{"formula": "clinopyroxene LiCrGe₂O₆", "sg": "P2₁/c", "xc": "AM05", "spin moment per Cr atom [Bohr magnetons]": 2.29, "lab value": "ordered moment = 2.33 μB (for Cr)"}
{"formula": "orthorhombic CrCl₂", "sg": "Pnnm", "xc": "PBE0", "spin moment per Cr atom [Bohr magnetons]": 3.44, "lab value": "ordered moment = 3.86 μB (distorted rutile, for Cr)"}